formula  symmetry  system  measured  theory  remark  result
La3BiN  P-1  -  -  r²SCAN+rVV10  -  mean atomic volume 27.4 Å³ per atom
Cu3GaAl2Se6  C2  Al-on-Ga antisite defect (AlGa), in the growth that favours it most  -  r²SCAN with HSE06 band edges  -  defect formation energy of the 0 charge state for EF at the valence band edge -0.02 eV
Fe2PtAl  F-43m  -  -  r2SCAN  -  Js 1.19 T; spin polarisation at the Fermi level -27 %
Ru3CuSi2  P4/mmm  -  -  optB88-vdW  doubtful: it includes the strain energy of another functional's geometry  formation enthalpy -0.22 eV atom⁻¹
α-potassium ditelluride  -  -  -  r²SCAN+rVV10  -  K-projected mean phonon frequency 106 cm^-1; Te-projected mean phonon frequency 73 cm^-1
W2IrNi  Pmm2  -  -  HSE06  -  formation enthalpy -0.07 eV atom⁻¹
GaCr2VO6  R3  -  -  r²SCAN+U  -  m*_DOS (electrons) 18 m_e; Nc at 300 K 1.9e+21 cm^-3; gap to the next-higher conduction band in the same spin channel 0.71 eV; density of states effective mass of holes 33 m_e; valence-band effective DOS at 300 K 4.7e+21 cm^-3; VB1–VB2 splitting in the spin channel of the VBM 0.00 eV
ordered ScPt2Sn0.5Si0.5  Amm2  -  -  r2SCAN  -  mean Bader basin volume V_Bader of Sc 10.4 Å³; mean Bader basin volume V_Bader of Pt 22.2 Å³; mean Bader basin volume V_Bader of Sn 16.9 Å³; mean Bader basin volume V_Bader of Si 11.6 Å³
CsLiNpTe3  Cmcm  -  -  r²SCAN+rVV10  -  cohesive energy (E_coh) 3.72 eV atom⁻¹; density ρ 5.88 g/cm^3; SOC-corrected formation energy -1.244 eV atom⁻¹
CaYCuTe3  P21/m  -  -  r²SCAN+rVV10  -  me*[010] 0.25 m_e; effective electron mass in the a direction 0.28 m_e; effective electron mass along c* 22 m_e
Ba3InSe4Br  I4/mcm  -  -  r²SCAN+rVV10  -  electron effective mass 0.47 m_e
La3CuSnSe7  P63  +1.2% biaxial strain in the (0001) plane  -  r2SCAN  -  total (electronic + ionic) dielectric constant 17.7
Hg24Zn7NbSe32  I-42m  -  -  r²SCAN+rVV10  the magnetic order is undecided  magnetization M 0.03 μB/atom
trigonal Si3N4(10-10)/SnO(001) interface  -  -  -  r²SCAN+rVV10 with HSE06 band edges  -  valence band lineup (Si3N4 measured from SnO) -1.77 eV; conduction band lineup (Si3N4 measured from SnO) 4.13 eV
In3Ga2P2Sb3  R3m  on the lattice of In3Al2P2Sb3  -  MACE-MPA-0+D3(BJ) (machine-learned potential)  -  wavenumber of the lowest-lying optical phonon at the Brillouin zone centre (negative if imaginary) 19.73 cm^-1
BaMg2CdGa  I4mm  -  -  AM05  -  formation enthalpy -0.25 eV atom⁻¹
Kr  P63/mmc  -1% uniaxial strain along [1-100]  Kr (P63/mmc): a = 4 Å (film, 26 K); unstrained Kr (solid, Fm-3m): density 3.09 g/cm³ (solidified gas)  HSE06+D3  -  cell parameter a 4.260 Å; length of lattice vector c 7.010 Å; density ρ 2.509 g/cm^3; average distance from each atom to its closest neighbor 4.260 Å; shortest Kr nearest-neighbour distance 4.260 Å; distance from Kr to its farthest first-shell neighbor 4.304 Å
YbPt  Pnma  -  -  r2SCAN  -  logarithmic volume derivative of the magnetic moment -0.49; bulk modulus B 93.1 GPa
Ba4Pt3  I-43d  -  -  r2SCAN  -  plasma frequency ωp 2.00 eV; square root of the mean-square Fermi velocity 3.40 ×10⁵ m/s; electrical resistivity times electron MFP 46.3 ×10⁻¹⁶ Ω m²
La3GaSe6  Cmc21  -  -  r²SCAN+rVV10  -  elastic stiffness C44 17.6 GPa; elastic stiffness C55 17.2 GPa; elastic stiffness C66 19.3 GPa
AsOF  Cc  +1% biaxial strain in the (100) plane  -  rVV10  -  electron effective mass 0.75 m_e
InGaAs2  P-4m2  Be migration by the interstitial mechanism, ordered zinc-blende, charge +2  -  HSE06  -  migration barrier within the (0 0 1) plane 0.96 eV
V6WRu5  Cmmm  -  -  r2SCAN  -  plasma frequency ωp 4.84 eV; square root of the mean-square Fermi velocity 3.70 ×10⁵ m/s; electrical resistivity times electron MFP 8.61 ×10⁻¹⁶ Ω m²; ωp,min 4.63 eV; ωp,max 5.00 eV; electrical resistivity times electron mean free path (ρ·λ) for transport along the best axis 8.03 ×10⁻¹⁶ Ω m²
CsAtCl2  R-3m  -  -  r²SCAN+rVV10  -  formation enthalpy -1.41 eV atom⁻¹
Co6BSn2  P-62m  on the lattice of Co6BGe2  -  vdW-DF-cx  -  D(E) averaged from about 0.2 eV below to about 0.2 eV above EF 1.096 states/eV per atom; spin polarization near EF -40.11 %; largest single-site spin moment (m_max) 0.814 μB
B-tantalum pentoxide  -  -  Ta2O5 (orthorhombic): formation enthalpy -2048 kJ/mol, or -3.032 eV/atom  r²SCANh  -  formation enthalpy -3.10 eV atom⁻¹
LaAg4Ga2  I4/mmm  -  -  rMS-RPBEl  -  formation enthalpy -0.25 eV atom⁻¹
clinopyroxene MgGeO3  C2/c  Ge vacancy  -  r²SCAN with HSE06 band edges  further charges may be stable  charge-state transition level (+/2+) referenced to the VBM 0.59 eV; charge-state transition level (+/2+) under the CBM 4.00 eV; charge-state transition level (0/+) referenced to the VBM 1.11 eV; charge-state transition level (0/+) under the CBM 3.48 eV; charge-state transition level (-/0) referenced to the VBM 2.63 eV; charge-state transition level (-/0) under the CBM 1.96 eV
PbSe2  I4/mcm  +1.5% uniaxial strain along [100]  -  LDA  -  strain energy per atom 0.673 meV/atom; uniaxial stress (tension positive) 0.579 GPa
ordered Rb1.5Na0.5PuSe3  C2/m  -  -  r²SCAN+rVV10  -  electron effective mass 20.00 m_e
SnS  P-6m2  -  SnS (Pnma): Poisson's ratio 0.37 (ultrasonic pulse echo), longitudinal speed of sound 3715 m/s, or 3.715 km/s (ultrasonic pulse echo), transverse speed of sound 1701 m/s (ultrasonic pulse echo)  PBEsol  -  stiffness matrix element C13 49.36 GPa; stiffness matrix element C33 158.3 GPa; stiffness matrix element C44 21.35 GPa; Poisson's ratio (Hill) 0.367; polycrystalline P-wave velocity 3.684 km s⁻¹; shear sound speed (polycrystalline) 1.689 km s⁻¹
titanium diantimonide (TiSb2)  I4/mcm  p-type conduction  -  HSE06+SOC  -  thermoelectric power (TEP) at 300 K with doping of 1e+18 per cubic centimetre -18 μV K⁻¹; thermoelectric power (TEP) at 300 K with doping of 1e+19 per cubic centimetre -18 μV K⁻¹; thermoelectric power (TEP) at 300 K with doping of 1e+20 per cubic centimetre -18 μV K⁻¹; thermoelectric power (TEP) at 300 K with doping of 1e+21 per cubic centimetre 14 μV K⁻¹